Compound; Symmetry; System; lab value; Functional; Remark; Result
BiGaCr2S6; P21/m; at 600 K; -; DFT-r2SCAN; -; "frequency below which heat is carried in 100 nm grains (50%) 89 cm-1; frequency below which heat is carried in 100 nm grains (90%) 171 cm-1"
tetragonal CaIrZn3; P4/nmm; -; -; DFT-r2SCAN; -; "plasma frequency 3.96 eV; rms Fermi velocity 5.29 ×10⁵ m/s; resistivity times mean free path 17.7 ×10⁻¹⁶ Ω m²; lowest plasma frequency 3.94 eV; highest plasma frequency 3.97 eV; resistivity times mean free path along best axis 14.4 ×10⁻¹⁶ Ω m²"
cubic Tb3Au3Sb4; I-43d; -; -; DFT-r2SCAN; -; "electrons per atom (filled shells, Sb 5p) 3.7; band centre from the valence band top (filled shells, Sb 5p) -2.66 eV"
YRu6P4; P-6m2; -; -; DFT-r2SCAN; -; "plasma frequency 3.13 eV; rms Fermi velocity 3.71 ×10⁵ m/s; resistivity times mean free path 20.1 ×10⁻¹⁶ Ω m²; lowest plasma frequency 2.38 eV; highest plasma frequency 4.24 eV; resistivity times mean free path along best axis 10.6 ×10⁻¹⁶ Ω m²"
rhombohedral NaYSSe(11-20) slab; R3m; 4.0 Å thick layer; -; HISS; -; calculated band gap 4.16 eV
tetragonal Ho5Ni2Sb; I4/mcm; -; -; DFT-r2SCAN; 4f moments left out; magnetic moment 0.00 μB per atom
monoclinic K2UPuSe4; P2/m; -; -; r²SCAN+rVV10; -; magnetic moment 0.00 μB per atom
Co2FePd5; I4/mmm; -; -; DFT-HSE06; -; volume 14.4 Å³ per atom
hexagonal BaZn(CO3)F2(10-10) slab; P63/m; outermost layer a half layer of Ba, subsurface O; -; DFT-r2SCAN; -; outer atoms move out from slab middle (Ba) -0.27 Å
2H-molybdenum sulfide selenide; P63mc; Se vacancy, at the allowed chemical potentials that minimize its formation energy; -; r²SCAN+rVV10 with HSE06 band edges; -; "formation energy with Fermi level at valence band top (charge 0) 1.69 eV; formation energy with Fermi level at valence band top (charge -1) 2.58 eV; formation energy with Fermi level at valence band top (charge -2) 4.12 eV"
Pb3Zr on amorphous ZrO2; -; -; -; r²SCAN with HSE06 band edges; "a learned potential made the glass; doubtful"; hole barrier 4.03 eV
C4H9B5La2O15; Cc; -; -; r²SCAN+rVV10; -; "hole mass (at 19° from the normal to the ab plane) 10 m_e; hole mass (at 19° from a) 17 m_e; hole mass (along b) 26 m_e"
tetragonal Ti3Co2Cu; P4/mmm; (001) biaxial strain, ε = -1.5%; -; DFT-r2SCAN; -; magnetic moment 0.18 μB per atom
Nb7W; I4/mmm; -; -; DFT-r2SCAN; -; "electrons per atom (filled shells, Nb 4d) 4.2; band centre from the Fermi level (filled shells, Nb 4d) -1.71 eV; electrons per atom (filled shells, W 5d) 4.9; band centre from the Fermi level (filled shells, W 5d) -1.89 eV"
Mn3Cr3V2O16; P1; -; -; r²SCAN+U; -; "energy above hull 99 meV/atom; density 4.48 g/cm³"
orthorhombic CaAgGe; Imm2; -; -; DFT-r2SCAN; -; "mean Bader charge (Ca) 1.38 e; mean Bader charge (Ag) -0.61 e; mean Bader charge (Ge) -0.77 e"
monoclinic RbBi5Te8; C2/m; Te vacancy, Wyckoff 4i, x = 0.07, y = 0, z = 0.67, growth conditions giving the defect its lowest formation energy; -; r²SCAN+rVV10 with HSE06 band edges; further charges may be stable; "formation energy with Fermi level at valence band top (charge +2) -0.20 eV; formation energy with Fermi level at valence band top (charge +1) 0.54 eV; formation energy with Fermi level at valence band top (charge 0) 1.12 eV"
monoclinic Zn2F3I; Cm; -; -; HSE06+BSE; -; "binding energy of the lowest direct exciton 1.116 eV; energy of the lowest bright exciton 3.217 eV; refractive index at 589 nm with excitons 1.776"
Ag2OF2; C2/m; -; -; DFT-r2SCAN; -; "field gradient Vzz (O) 17.7 ×10²¹ V/m²; field gradient's asymmetry (O) 0.26; quadrupole coupling size (O) 10.9 MHz; highest NQR line (O) 3.24 MHz"
cubic ScMgNi4; F-43m; -; -; DFT-r2SCAN; -; "electrons per atom (filled shells, Sc 3d) 2.1; band centre from the Fermi level (filled shells, Sc 3d) -2.26 eV; electrons per atom (filled shells, Ni 3d) 8.9; band centre from the Fermi level (filled shells, Ni 3d) -1.94 eV"
tetragonal Ca2Au3Al4Ge; P-4m2; -; -; DFT-r2SCAN; -; "quadrupole coupling size (Ge) 54.2 MHz; highest NQR line (Ge) 9.04 MHz"
A15 Cr3Ga; Pm-3n; -; volume = 12.58 Å³/atom (diffraction); PET-OMat (a learned potential that was trained on PBE), at its own relaxed structure and not DFT's; -; volume 12.1 Å³ per atom
monoclinic Ba2In2Sn2P; C2/m; -; -; DFT-r2SCAN; -; "elastic constant (C11) 74.6 GPa; elastic constant (C12) 9.0 GPa; elastic constant (C13) 20.5 GPa; elastic constant (C22) 64.1 GPa; elastic constant (C23) 18.4 GPa; elastic constant (C33) 50.5 GPa"
monoclinic CaZn3O4; Cm; -; -; G0W0@r²SCAN (with r²SCAN's spin-orbit coupling added); -; "calculated least direct gap by G0W0 with spin-orbit coupling 3.40 eV; calculated excess of the least direct gap over the band gap by G0W0 with spin-orbit coupling 0.00 eV"